Calculated properties

Calculations on Br1 Li1 O1 Pb1 [P4/nmm, No. 129] with DFT-r2SCAN yield a net magnetic moment of 0.00 μB/atom.

With a learned potential, quasi-harmonic to first order, on a structure that the potential relaxed and DFT didn't, we obtain for Cu2 Sc1 [Imma, No. 74] a mean linear thermal expansion at 300 K by a learned potential of 13.7 10⁻⁶/K, a mean Grüneisen parameter at 300 K by a learned potential of 1.64, a thermal pressure coefficient at 300 K by a learned potential of 4.15 MPa/K, a thermal expansion along a at 300 K by a learned potential of 2.6 10⁻⁶/K, a thermal expansion along b at 300 K by a learned potential of 20.2 10⁻⁶/K and a thermal expansion along c at 300 K by a learned potential of 18.4 10⁻⁶/K.

With DFT-r2SCAN, we obtain for thallium(I) orthoborate [P6_3/m, No. 176] a computed least direct gap of 1.78 eV.

With r²SCAN, from the optical spectrum, we obtain for Al3 Mg1 Sr2 [R-3m, No. 166] a plasma energy of the free electrons of 5.21 eV.

With DFT-r2SCAN, we obtain for Al1 Br7 Cs1 Sb1 [Cm, No. 8] a volume of 38.4 Å³/atom.

With DFT-PBE, we obtain for Ce1 Pt1 [Cmcm, No. 63] a bulk modulus of 95 GPa.

With PET-OMat-S (machine-learned potential), we obtain for Al1 As2 B1 [P-4m2, No. 115] (under 4 GPa) a volume of 17.8 Å³/atom.

Calculations on Br1 F3 Si1 [R3m, No. 160] with DFT-HSE06 yield a computed band gap of 6.74 eV.

Calculations on zinc-blende AlP [F-43m] (at 3 GPa) with PET-OMAD-S (machine-learned potential) yield a volume of 19.8 Å³/atom.

With DFT-r2SCAN, we obtain for BaRhSi [P4/nmm] a density of 5.26 g/cm³, an energy above competing phases of -55 meV/atom, a cohesive energy of 4.89 eV/atom and a states at Fermi level of 0.45 per eV per atom.

With DFT-r2SCAN, we obtain for O5 Tl4 W1 [Cc, No. 9] a computed least direct gap of 2.52 eV.

Calculations on CuAu-ordered Ga0.5Al0.5N ((001)-plane biaxial strain: -1%) with GW (G₀W₀@PBE) yield a computed smallest direct gap of 4.378 eV.

Calculations on ZnS2O6F2 [R-3] with a hybrid's calculation of manganese's light (HSE06 ΔSCF on r²SCAN+U's structure, scaled to measurement) yield an energy of Mn²⁺'s emission of 2.07 eV.

Calculations on Sr2HfZrO6 [I4/m] with DFT-r2SCAN yield a formation energy of -3.61 eV/atom.

With DFT-HSE06, we obtain for Be1 C2 Ca1 O6 [P-4, No. 81] a computed least direct gap of 7.22 eV and a density of 2.00 g/cm³.

Calculations on Bi substituting for Se in a sheet of WSSe (25% Bi) with MS2 (remark: doubtful: the moment doesn't fit the electron count, so bands are partly filled on this k-mesh) yield a net spin moment of the cell of 0.770 μB and a largest spin moment on one atom of 0.083 μB.

Calculations on LiSbS2 [R-3m] with DFT-PBE yield an electron mass in the lightest direction of 0.21 mₑ, an electron mass in the heaviest direction of 3.61 mₑ, a density-of-states mass of the electrons of 0.48 mₑ, an electrons' distance to the next band at their edge of 1.21 eV, an electrons' least distance to the next band, among the states near their edge of 0.96 eV and a hole mass in the lightest direction of 0.69 mₑ.

Calculations on N2 Ta1 W1 [P3m1, No. 156] with PET-OMat-S (machine-learned potential) yield a formation energy of -0.42 eV/atom.

Calculations on Se2 Te1 [P-3m1, No. 164] with r²SCAN+rVV10 yield a density of 5.75 g/cm³, an energy above competing phases of 10 meV/atom and a cohesive energy of 2.62 eV/atom.

Calculations on In2 Mg1 [Cmmm, No. 65] with PBEsol with the coupling to phonons yield a Sommerfeld coefficient γ of 4.42 mJ/(mol K²).

Calculations on phosphorus oxynitride [C2, No. 5] with DFT-PBE yield a density of 1.81 g/cm³, an energy above competing phases of 19 meV/atom and a cohesive energy of 5.04 eV/atom.

Calculations on antifluorite diiridium phosphide with DFT-PBEsol yield a formation energy of -0.44 eV/atom.

Calculations on Li2WO4·H2O [P1, No. 1] with DFT-r2SCAN yield a net magnetic moment of 0.00 μB/atom.

Calculations on Be2 Hg1 P2 [P-3m1, No. 164] with DFT-r2SCAN yield a density of 5.974 g/cm³, a mean distance to the nearest neighbour of 2.347 Å, a lattice constant a of 3.667 Å, a lattice constant c of 6.695 Å and a mean distance from the Hg site to its 6 nearest neighbours of 2.843 Å.

Calculations on Cl1 K1 O4 S1 Zn1 [P4/n, No. 85] with DFT-r2SCAN yield a volume of 16.8 Å³/atom.

With DFT-r2SCAN, we obtain for Hg1 O2 Pb1 [R-3m, No. 166] a computed band gap of 1.42 eV.

Calculations on Be1 Fe3 Ge2 Zr3 [P-62m, No. 189] with DFT-PBE yield a largest atomic moment of 1.57 μB, a magnetisation of 0.00 T, a size of the spin polarisation at Fermi level of 0.0 % and a lead of parallel spins over the best other order of -55 meV per magnetic atom.

With DFT-r2SCAN, we obtain for Eu3SiO5 [P63mc] a formation energy of -3.14 eV/atom.

With DFT-PBE, we obtain for the (001) surface of ScAu2 [I4/mmm] (17.6 Å film) a density of states within about 0.2 eV of the Fermi level of 0.573 states/eV per atom.

Calculations on Be1 O3 Si1 [C222_1, No. 20] with r²SCAN0 yield a volume of 9.2 Å³/atom.

Calculations on hexagonal lanthanum oxysulfide [P-3m1, No. 164] with DFT-PBEsol yield a volume of 19.2 Å³/atom. When it is measured, the volume is 19.70 Å³/atom (diffraction).

Calculations on Al2 Co1 [Fm-3m, No. 225] with DFT-r2SCAN yield a density of 4.24 g/cm³, a cohesive energy of 4.16 eV/atom and a states at Fermi level of 0.63 per eV per atom.